Within SevenNet-l3i5 (machine-learned potential), Li₂CdPbO₄ [#74] (Imma configuration, 46% heteroatomic pairs) is found to have a volume per atom of 12.3 Å^3/atom. Ga2AlP3 [P3m1] was studied in r²SCAN, where its volume per atom equals 20.3 Å^3/atom. Within r²SCAN, La₁₂AgAl₃ [#123] is found to have a volume per atom of 31.0 Å^3/atom. Within vdW-DF-cx, LuCoC2 [Amm2] is found to have a volume per atom of 11.1 Å^3/atom. Within r²SCAN, Nb₅WC₃ [#156] is found to have a volume per atom of 13.8 Å^3/atom. CrF₅ [#57] was studied in r²SCAN+U+rVV10, where its volume per atom equals 12.9 Å^3/atom. Pb3Sb8S15 [C2/c] was studied in r²SCAN+rVV10, where its volume per atom equals 25.9 Å^3/atom. As measured, it has a volume of 25.57 Å³/atom (diffraction). Within r²SCAN, Pt₃Ni₂ [#2] (AFM stacking of FM (100) layers) is found to have a volume per atom of 13.7 Å^3/atom. Hf₃FeCo₈ [#166] was studied in r²SCAN, where its volume per atom equals 13.2 Å^3/atom. A random alloy of Al0.746Rh0.254 [Fm-3m] was studied in r²SCAN, where its volume per atom equals 14.7 Å^3/atom. Ga₄O₃ [#19] was studied in r²SCAN, where its volume per atom equals 15.4 Å^3/atom. Within r²SCAN, NiCu₅Ge₂ [#55] is found to have a volume per atom of 12.1 Å^3/atom. Within GGA-PBEsol, Li₃TaTe₄ [#215] is found to have a volume per atom of 34.7 Å^3/atom. AgIr₄Te₈ [#216] was studied in r²SCAN+rVV10, where its volume per atom equals 26.5 Å^3/atom. Within r²SCAN, Mg₄TeSe₃ [#166] is found to have a volume per atom of 21.9 Å^3/atom. Within r²SCAN+rVV10, Ge₅Te₄Se [#139] is found to have a volume per atom of 25.4 Å^3/atom.